Q: What does r2SCAN with HSE06 band edges give for a B-for-Si substitution in C40 MoSi2 (growth conditions giving the lowest defect formation energy)?
A: The formation energy with Fermi level in mid gap is 1.03 eV.

Q: What does r²SCAN give for a neutral Cs-site vacancy (18-fold site) in Cs3Li3As2 (No. 166) (32-atom supercell, elemental reference states)?
A: The defect formation energy is 1.77 eV.

Q: What does r2SCANh give for ZnGaAlSiAs4 (No. 82)?
A: The net moment is 0.00 μB/atom.

Task: estimate the r2SCAN+U result for VMoF6 (Fm-3m).
Answer: effective density of valence states at 300 K 1.2e+21 per cm³, distance to the next valence band of its spin 0.00 eV and distance to the valence top of the other spin 0.29 eV

Task: estimate the PET-MAD-S 1.6 (machine-learned potential) result for Mg3Zn3S2Te3Se (No. 8).
Answer: transverse speed of sound in a polycrystal 2.230 km/s and elastic Debye temperature 249.6 K

Task: estimate the HSE06 result for Bi6Zn2Te4Se2S5 (No. 164).
Answer: calculated band gap 1.03 eV

Task: estimate the r²SCAN result for V6Mo (No. 12).
Answer: shear modulus 45.4 GPa, Young's modulus 124 GPa, Poisson ratio 0.37, density 6.97 g/cm³, hydrostatic bulk modulus 152 GPa and universal anisotropy index 1.5

Q: What does r2SCAN shifted to the HSE06 gap give for V2O5 (No. 55)?
A: The calculated onset above band gap is 0.49 eV, the onset of direct absorption at 10 per μm is 3.20 eV, the direct absorption at 589 nm is 0.00 per μm and the efficiency of an ideal solar cell 0.5 μm thick by direct absorption is 3.0 %.

Task: estimate the rev-vdW-DF2 result for MgTe2 (No. 164) (nonmagnetic calculation).
Answer: volume 29.0 Å³/atom
Experimentally, MgTe2 (Pa-3) has a volume of 28.89 Å³/atom (diffraction).

Task: estimate the r²SCAN result for Sc3Co5B2 (P4/mbm).
Answer: net moment 0.02 μB/atom

Task: estimate the r²SCAN result for CuAu-ordered CuInS2 (P-4m2).
Answer: electron density of states mass 0.090 m_e, effective density of conduction states at 300 K 6.8e+17 per cm³, distance to the next conduction band 1.88 eV, hole mass 0.92 m_e, hole density of states mass 2.2 m_e and effective density of valence states at 300 K 8.2e+19 per cm³
In experiments on CuInS2 (roquesite, I-42d), the hole mass is 1.3 m_e (Hall effect).

Task: estimate the rVV10 result for InGa3Te2Se2 (No. 160) (ε_biax = +1% in the (0001) plane).
Answer: lowest optical phonon at the zone centre (negative if imaginary) 19.99 cm⁻¹

Q: What does r2SCAN+rVV10 give for TlHoGeCl6 (P312)?
A: The distance to the next valence band is 1.13 eV.

Q: What does r²SCAN give for Lu2Cu(SO4)2(TeO3)2 (P-1) (at 300 K)?
A: The frequency below which heat is carried (50%) is 39 cm-1 and the frequency below which heat is carried (90%) is 170 cm-1.

Task: estimate the r²SCAN result for Ca2Ir2Al (No. 71).
Answer: quadrupole coupling size (Al) 17.9 MHz and highest NQR line (Al) 5.20 MHz

Task: estimate the r²SCAN result for AgCuHgGeS4 (No. 82).
Answer: elastic constant (C16) -1.0 GPa

Task: estimate the PBEsol result for NbNiCuAl (No. 216).
Answer: lowest optical phonon at the zone centre (negative if imaginary) 139.0 cm⁻¹

Q: What does HSE06 give for Na3MnTi2S6 (No. 2)?
A: The calculated least direct gap is 1.31 eV.

Task: estimate the r²SCAN result for Y8C3OSe4 (No. 166).
Answer: colour CIELAB (L*) 61, colour CIELAB (a*) -3, colour CIELAB (b*) 3 and colour CIELAB (C*) 4

Task: estimate the r²SCAN result for La2Ni2In3 (C2/m).
Answer: resistivity times mean free path along worst axis 20.3 ×10⁻¹⁶ Ω m²

Task: estimate the r²SCAN result for ErPt3 (No. 221).
Answer: highest phonon frequency 168 cm-1, mean phonon frequency 116 cm-1, Debye temperature of the mean phonon frequency 222 K, widest phonon gap 0 cm-1, zero point energy 21.6 meV/atom and isochoric specific heat at 298 K 0.129 J/(g K)

Q: What does r²SCAN give for Ca2LaPd4Ga2 (C2/m)?
A: The colour CIELAB (L*) is 76, the colour CIELAB (a*) is 5, the colour CIELAB (b*) is 6 and the colour CIELAB (C*) is 7.

Task: estimate the r²SCAN result for Al2O3 (No. 11).
Answer: elastic constant (C44) 94.1 GPa, elastic constant (C55) 71.3 GPa, elastic constant (C66) 55.1 GPa, elastic constant (C15) -0.2 GPa, elastic constant (C25) 3.4 GPa and elastic constant (C35) -2.8 GPa

Q: What does PBEsol give for the Zr2NiAl3 (0001) surface (No. 166) (nonmagnetic calculation)?
A: The surface energy is 2.08 J/m2.

Q: What does PBEsol give for Si3Ge5 (No. 38)?
A: The lowest optical phonon at the zone centre (negative if imaginary) is 63.93 cm⁻¹.

Q: What does r²SCAN give for Hf4GeSiC2 (No. 187)?
A: The states at the Fermi level is 0.35 per eV per atom.

Task: estimate the r²SCAN result for a random alloy of Zn0.933Sn0.067O (P63mc) (remark: The cell didn't keep the structure that is given, since its atoms moved up to 1.1 Å from their sites, so its values are those of a distorted form; The semilocal gap was 0.29 eV narrower at other k-points than at the end members' valleys, so the gap is too wide by about that).
Answer: mean lengths of the given structures bonds (Zn–O) 1.98 Å and mean lengths of the given structures bonds (Sn–O) 2.28 Å

Q: What does r²SCAN give for HfZnGa6 (P4/mmm)?
A: The interband ε2 (0.5 eV) is 149, the interband ε2 (0.75 eV) is 92, the interband ε2 (1 eV) is 106, the interband ε2 (1.25 eV) is 65, the interband ε2 (1.5 eV) is 58 and the interband ε2 (2 eV) is 40.

Q: What does r²SCAN give for PrNi2Sb2 (No. 139)?
A: The volume is 20.2 Å³/atom.

Task: estimate the an estimate of Ce³⁺'s light (PBEsol ΔSCF and a learned potential's force constants) result for La3Sb5O12 (I-43m).
Answer: estimated Stokes shift of Ce³⁺ 0.31 eV and estimated width of each of Ce³⁺'s two emission bands at 300 K 245 meV

Task: estimate the r²SCAN result for Ba2SrOsO6 (I4/m).
Answer: nearest neighbours (Os–O) 1.90 Å, nearest neighbours (Sr–O) 2.40 Å and nearest neighbours (Ba–O) 2.78 Å

Q: What does r²SCAN give for Sr5Ge3 (No. 140)?
A: The colour CIELAB (L*) is 74, the colour CIELAB (a*) is -4, the colour CIELAB (b*) is -4 and the colour CIELAB (C*) is 6.